First-principles data

La2 Pt1 Rh1 in P2_1/m, monoclinic
functional: r²SCAN
volume: 24.5 Å3/atom

Cr1 Fe1 Pt14 in P4/mmm, tetragonal
functional: r²SCAN
volume: 15.0 Å3/atom

As1 Ni1 P2 Si1 in Cm, monoclinic
functional: r²SCAN
volume: 16.3 Å3/atom

Al1 As1 Ga1 N1 in P222_1, orthorhombic, +1% (010) biaxial strain
functional: r²SCAN
volume: 16.2 Å3/atom

Cu2 Ge2 Tm1 in I4/mmm, tetragonal
functional: r²SCAN
volume: 16.3 Å3/atom
measured: volume 16.46 Å³/atom (diffraction)

antifluorite Li2O
functional: HSE
volume: 7.9 Å3/atom
measured: volume 8.18 Å³/atom (diffraction)

BaSrYWO6 in P2
functional: r2SCAN+U
volume: 14.5 Å3/atom

fluorite-type PtAl2 in Fm-3m, cubic
functional: r2SCANh
volume: 17.1 Å3/atom
measured: volume 17.20 Å³/atom (diffraction)

ordered Mg0.5Cd0.5S in Pna2_1, orthorhombic
functional: HSE
volume: 24.0 Å3/atom

Re1 Rh1 in Pmma, orthorhombic
functional: GGA-PBEsol
volume: 13.9 Å3/atom

Rb2CaCl2I2 in I4/mmm, at 6 GPa
functional: GGA-PBEsol
volume: 30.0 Å3/atom

Ag2 Al1 Ga1 Te4 in I-4, tetragonal
functional: HSE
volume: 30.8 Å3/atom